compound, space group, case, measured, functional, remark, result
CrMnTeO6, "C2/c, monoclinic", -, -, r²SCAN+U, -, calculated bandgap 0.21 eV
ordered Hf0.5Zr0.5Au2CuZn2, "C2/m, monoclinic", -, -, r²SCAN, -, average distance between Zr and its 14 nearest neighbours 3.013 Å; average distance between Hf and its 14 nearest neighbours 2.980 Å
AuPt2Ge4, "R-3m, rhombohedral", -, -, r²SCAN, -, real relative permittivity (n² − k²) at 633 nm -9.5; imaginary dielectric function ε_2(633 nm) 20
AlAu3Sc2, "P-3m1, trigonal", -, -, r²SCAN, -, N(E_F) including spin-orbit coupling 0.48 per eV per atom
RhLa2CaBa, "P4/mmm, tetragonal", -, -, optB88-vdW, -, "second-order elastic constant C33 65.90 GPa; second-order elastic constant C44 13.85 GPa; Poisson's ratio from the Hill-averaged bulk and shear moduli 0.305; speed of sound (longitudinal, polycrystalline) 3.526 km/s; transverse acoustic velocity v_T in polycrystalline form 1.867 km/s; θ_D from elastic constants 186.1 K"
titanium disulphide, "C2/m, monoclinic", "ultrathin sheet, 4 layers thick", -, r²SCAN-L, -, valence band maximum below the vacuum level 5.92 eV
CoSrGe2 (11-20), "R-3m, rhombohedral", film thickness 8.0 Å, -, HSE, -, calculated bandgap 0.00 eV
Ti4ScN5, "Immm, orthorhombic", -, -, r²SCAN, -, compression modulus 277 GPa
Nb2Cr3Mn, R-3m, -, -, r²SCAN, -, "volume dependence of the magnetic moment, ∂ln m/∂ln V 5.84; bulk modulus under hydrostatic loading 151 GPa"
ordered Ba0.5Ca0.5PdZn, "P-3m1, trigonal", -, -, r²SCAN, -, enthalpy of formation -0.57 eV atom⁻¹
Ba(PF6)2, P-4m2, -, -, r²SCAN+rVV10, -, energy spacing of the two uppermost valence bands 0.00 eV
ordered Cd0.6Zn0.4S0.6Se0.4, "R3m, rhombohedral", -, -, PET-OMat-S (machine-learned potential), -, lowest optical-branch frequency at the BZ center (negative for an imaginary mode) 30.00 cm⁻¹
AgPtSrBa, "Amm2, orthorhombic", -, -, r²SCAN, -, Im ε_inter at ħω = 3 eV 8.7; Im ε_inter at ħω = 5 eV 3.7
Cu3RhSr2Sb4, "P-4m2, tetragonal", -, -, r²SCAN, -, closest Cu–Sb contact distance 2.58 Å; closest Rh–Sb contact distance 2.65 Å; closest Sr–Rh contact distance 3.41 Å
Pd5La3, "Cmcm, orthorhombic", -, -, r²SCAN, -, Im ε_inter at ħω = 3 eV 15; Im ε_inter at ħω = 5 eV 9.0
AgTmSe2, "P212121, orthorhombic", "Sr-on-Ag substitution, at the chemical potential limit most favorable to the defect", -, r²SCAN with HSE06 band edges, -, midgap formation energy 1.63 eV
half-Heusler PbPtZr, -, -, -, r²SCAN+rVV10, -, average volume per atom 22.3 Å³/atom
potassium erbium bis(sulfate), "P21/c, monoclinic", T/K = 300, -, r²SCAN, -, median v_g (heat carriers) 2.4 km/s
BiInTa2O8, P-1, electrons, -, r²SCAN with spin–orbit coupling, -, thermoelectric power at 300 K and a carrier density of 1e+18 cm⁻³ -683 μV/K; thermoelectric power at 300 K and a carrier density of 1e+19 cm⁻³ -486 μV/K; thermoelectric power at 300 K and a carrier density of 1e+20 cm⁻³ -291 μV/K; thermoelectric power at 300 K and a carrier density of 1e+21 cm⁻³ -107 μV/K
warwickite-type CoFeO4B, -, -, -, r²SCAN+U, without LO-TO splitting, highest-frequency Γ mode without LO–TO splitting 1385 cm⁻¹
magnesium monoxide, "Fm-3m, cubic", "N-on-O substitution, at the chemical potential limit most favorable to the defect", -, r²SCAN with HSE06 band edges, -, "defect formation energy ΔH_D,q (q = +2, E_F = E_V) 0.22 eV; defect formation energy ΔH_D,q (q = -1, E_F = E_V) 4.46 eV"
ZrPtSn2S8, C2/m, -, -, PET-OMAD-S (machine-learned potential), -, lowest optical-branch frequency at the BZ center (negative for an imaginary mode) -74.65 cm⁻¹
Mg6Se5S, "C2/m, monoclinic", negative charge carriers (e⁻), -, r²SCAN with spin–orbit coupling, -, maximum PF/τ at 300 K 7.3 ×10¹⁰ W/(m K² s); maximum PF/τ at 600 K 20 ×10¹⁰ W/(m K² s); maximum PF/τ at 900 K 37 ×10¹⁰ W/(m K² s)
Sn4OSe3, "Pmn21, orthorhombic", -, -, r²SCAN+rVV10, -, effective mass of electrons along the crystallographic b axis 0.25 mₑ; m_e* along a 1.4 mₑ; electron effective mass along [001] 3.5 mₑ
ThCr2Si2-type Co2LaSi2, "I4/mmm, tetragonal", -, volume = 16.27 Å³/atom (diffraction), r²SCAN, -, average volume per atom 16.2 Å³/atom
SrErCuFeO5, P4mm, "couplings: orders-hse06, transition: Néel, kelvin: 300", -, UppASD on a fit to orders in HSE06, -, maximum spin-wave frequency at 300 K 78.3 THz; highest-energy magnon linewidth at 300 K 4.0 THz; antiferromagnetic ordering temperature T_N taken for the spin dynamics 699 K
In3Te4, "R-3m, rhombohedral", -, -, r²SCAN+rVV10, -, frequency of the highest phonon mode 159 cm⁻¹; average phonon wavenumber 93 cm⁻¹; T_D derived from the average phonon frequency 178 K; width of the widest forbidden frequency range between phonon bands 0 cm⁻¹; zero-point energy (ZPE) 17.2 meV atom⁻¹; isochoric specific heat capacity (298 K) 0.200 J/g·K
CdSrRbCl5, "C2/c, monoclinic", -, -, r²SCAN+rVV10, -, calculated bandgap 4.64 eV
ordered ZnS0.25Se0.5Te0.25, "Pmm2, orthorhombic", +1.2% shear deformation between [100] and [010], -, MS0, -, E(ε) − E(0) 0.407 meV atom⁻¹; σ_shear 0.453 GPa
Zn6MgCa12, "Im-3, cubic", -, -, r²SCAN, -, asymmetry parameter of the electric field gradient at Zn 0.56; magnitude of the Zn quadrupole coupling constant 8.41 MHz; highest Zn NQR frequency 2.39 MHz
ZrTeS4, "Pmn21, orthorhombic", -, -, r²SCAN+rVV10, -, occupation n_4d per Zr atom 2.6; occupation n_5s per Te atom 1.9; normalized first moment of the occupied Te 5s projected density of states about the VBM -11.36 eV; occupation n_5p per Te atom 2.9; occupation n_3p per S atom 4.6; normalized first moment of the occupied S 3p projected density of states about the VBM -2.63 eV
a-Zr0.51La0.26Ti0.12Si0.11O1.87, -, -, -, r²SCAN+rVV10, a learned potential made the glass, mass density 5.20 g cm⁻³